Calculated properties

Within r2SCAN with spin–orbit coupling, CsRbMoS4 [P21/m] is found to have an energy separation of the spin-split valence bands of 0.00 meV, a k-linear spin-splitting coefficient of the valence band of 0.00 eV Å, a conduction-electron spin splitting of 0.00 meV and a conduction band spin splitting parameter αc of 0.00 eV Å.

Ca3IrC4 [C2/m] was studied in DFT-r2SCAN, where its imaginary part of the interband dielectric function at 3 eV equals 12 and its imaginary part of the interband dielectric function at 5 eV equals 3.6.

Within DFT-r2SCAN, RbAg2F4 [C2/c] is found to have an electron band mass of 13.00 m₀.

Within DFT-PBEsol, the (100) surface plane of BaZnO2 [Pnma] (film 9.0 angstroms in thickness) is found to have a surface electron affinity χ of 1.81 eV.

Within DFT-r2SCAN, Sr6Ag5Zn [Cmmm] is found to have an elastic constant C44 of 15.5 GPa, an elastic constant C55 of 15.7 GPa and an elastic constant C66 of 13.4 GPa.

Within DFT-PBEsol, BaCa3Se4 [Cmmm] (on the lattice of BaCa3S4) is found to have a G_VRH of 36.81 GPa, a Young's modulus (Voigt–Reuss–Hill average) of 95.26 GPa, a polycrystalline Poisson's ratio ν (Hill average) of 0.294, a longitudinal wave speed cL in a polycrystal of 5.124 km s⁻¹ and an aggregate shear-wave velocity VS of 2.768 km s⁻¹.

Within DFT-r2SCAN, Ca2MnRh3Ge4 [P-4m2] is found to have a net magnetic moment μ of 0.00 μB/atom.

Within DFT-r2SCAN, Li6GaAl(O2)8 [C2/m] is found to have an atomic volume of 8.7 Å3/atom.

The (001) surface plane of Y5Mg4Al [P4/mmm] (terminated by Y over Al and, on the other side, terminated by Mg over Y, Mg, Y and Mg) was studied in DFT-r2SCAN, where its mean surface energy γ equals 1.05 J/m2 and its isotropic part of the mean tensile surface stress equals 1.5 N/m.

C18H10Cl2O2S2 [P-1] was studied in r2SCAN+rVV10, where its atomic volume equals 10.8 Å3/atom. As measured, it has a volume of 11.20 Å³/atom (130 K, diffraction).

Within r2SCAN+U, corundum-type Co2O3 is found to have an absolute value of the nuclear quadrupole coupling constant of oxygen of 3.60 MHz and a max. NQR freq. (O) of 1.07 MHz.

MnSc2PuO8 [Cmmm] was studied in DFT-r2SCAN, where its me* along c equals 1.2 m₀, its electron effective mass along [100] equals 1.4 m₀ and its electron mass parallel to the b-axis equals 3.0 m₀.

Within r2SCAN+rVV10, Li3ScTiV3Co5Ge5 [P1] is found to have a ΔEf of -0.42 eV/atom.

ScCr2C2 [Fddd] was studied in DFT-r2SCAN, where its bare Drude plasma energy equals 2.30 eV, its minimum unscreened plasma energy over polarizations equals 1.81 eV, its energy of the lowest-lying plasmon equals 15.07 eV, its solar absorptance αs (opaque) equals 47 %, its daylight transmission at 10 nm thickness equals 30 % and its hyperbolic bandwidth equals 0.00 eV.

Within SevenNet-0 (machine-learned potential), MgHfAu2 [Fm-3m] (on the lattice of MgHfPd2) is found to have a wavenumber of the lowest-lying optical phonon at the Brillouin zone centre (negative if imaginary) of 72.86 cm-1.

Cs8Ir3O8 [C2/m] was studied in r2SCAN+rVV10, where its atomic volume equals 26.8 Å3/atom.

Within DFT-HSE06, neutral V_Sn in SrNiSnGe2 [I4mm] (25-site supercell) is found to have a N(E) within ~0.4 eV of EF of 0.313 states/eV per atom.

Within DD-RSH-CAM, V_O in columbite MgNb2O6 (8d site (0.08, 0.12, 0.59)) (remark: further charges may be stable) is found to have a ZPL (h⁺ capture at q = +1) of 4.22 eV, a lattice relaxation energy for hole capture by the +1 charge state of 1.28 eV, a mean phonon energy of the q → q + 1 hole-capture transition with q = +1 of 81 meV, a lower limit on the Huang–Rhys factor for hole capture by a center of charge +1 of 15.8, a classical hole capture barrier (q = +1) of 1.69 eV and a luminescence band maximum for radiative capture of a hole by the defect with charge +1 of 2.94 eV.

Fe5Co3 [Pn-3m] was studied in DFT-r2SCAN, where its net magnetic moment μ equals 2.40 μB/atom.

CuPtCl5 [C2/c] was studied in r2SCAN+rVV10, where its Cu spin moment magnitude (with SOC) equals 0.23 μ_B and its total spin magnetic moment with spin-orbit coupling equals 0.39 μB per formula unit.

Within DFT-r2SCAN, ScTiAl6 [P4/mmm] (remark: metallic, and in good metals electrons carry most of the heat) is found to have a Wiedemann–Franz estimate of κe at T = 300 K of 66 W/m·K, a ratio of bulk modulus to shear modulus of 1.34, a compressional wave velocity of 7.98 km s⁻¹, a shear sound velocity of 4.88 km s⁻¹, a mean acoustic wave velocity of 5.39 km s⁻¹, a Debye characteristic temperature of 633 K and a κL,min of 1.5 W/m·K.

Within DFT-r2SCAN, Sr2BiMnS5 [Cmc21] (for T = 300 K) is found to have an ω at 50% κph accumulation of 34 cm-1 and an ω at 90% κph accumulation of 113 cm-1.

K2NaTaTe4 [I-42m] was studied in DFT-HSE06, where its calculated bandgap energy equals 1.71 eV.

Within r2SCAN+U, AgFeMo2O8 [C2/c] is found to have an electron DOS mass mde of 7.7 m₀, a CB effective density of states at 300 K of 5.4e+20 cm⁻³, an energy separation to the next conduction band of the same spin of 0.00 eV, an effective mass (holes) of 26 m₀, a mdh* of 13 m₀ and an effective valence band density of states (300 K) of 1.2e+21 cm⁻³.